{"formula": "ordered ZnS0.5Se0.5", "sg": "R3m, #160", "case": "ε_biax = -1% in the (0001) plane", "xc": "HSE06", "calculated smallest direct gap [eV]": 2.642}
{"formula": "MgZn4Se2Te3", "sg": "R3m", "xc": "HSE06", "calculated smallest direct gap [eV]": 1.681}
{"formula": "O6 Pd2 Zr1", "sg": "P-31m, #162", "xc": "ωB97X", "calculated smallest direct gap [eV]": 7.785}
{"formula": "Ca1 Cd1 H1 N1", "sg": "P6_3mc, #186", "xc": "HSE06", "calculated smallest direct gap [eV]": 2.301}
{"formula": "Mg2Cd2ZnO5", "sg": "Cm", "xc": "HSE06", "calculated smallest direct gap [eV]": 2.383}
{"formula": "Cd3 Hg1 S2 Te2", "sg": "Pmm2, #25", "xc": "HSE06", "calculated smallest direct gap [eV]": 1.062}
{"formula": "ordered Zr0.5Ti0.5Se2", "sg": "C2/m, #12", "case": "nanosheet, 2-layer slab", "xc": "HSE06+D3(BJ)", "calculated smallest direct gap [eV]": 0.551}
{"formula": "orthorhombic silicon disulfide", "sg": "Ibam, #72", "case": "+3% axial strain along [100] at fixed cross-section", "xc": "DD-RSH-CAM", "calculated smallest direct gap [eV]": 5.758}
{"formula": "Sr3SnS", "sg": "Pm-3m", "xc": "HSE06", "calculated smallest direct gap [eV]": 0.403}
{"formula": "Ga2 O6 Sn1 Zn1", "sg": "R3, #146", "xc": "HSE06", "calculated smallest direct gap [eV]": 3.803, "median energy of the optical transitions [eV]": 11.50}
{"formula": "Br2 O2 Sr2 Zn1", "sg": "C2/m, #12", "case": "ε_biax = +1% in the (100) plane", "xc": "B3LYP+SOC", "calculated smallest direct gap [eV]": 5.416}
{"formula": "Bi1 Na1 O6 Sr1 Ti1", "sg": "F-43m, #216", "xc": "HSE06", "calculated smallest direct gap [eV]": 2.632}
{"formula": "barium zincate", "sg": "Pna2_1, #33", "xc": "HSE06", "calculated smallest direct gap [eV]": 3.907}
{"formula": "mercurous sulfate", "sg": "P2/c, #13", "case": "-2.4% axial strain along [010] at fixed cross-section", "xc": "r²SCAN+D3(BJ)", "calculated smallest direct gap [eV]": 3.094}
{"formula": "Al2 Ga1 N3", "sg": "Cmc2_1, #36", "xc": "HSE06", "calculated smallest direct gap [eV]": 4.785, "observed": "Al2 Ga1 N3 (alloy, P63mc): band gap 4.87 eV (film, optical transmittance and reflectance)"}
{"formula": "SrBO3", "sg": "P1", "xc": "HSE06", "calculated smallest direct gap [eV]": 6.328}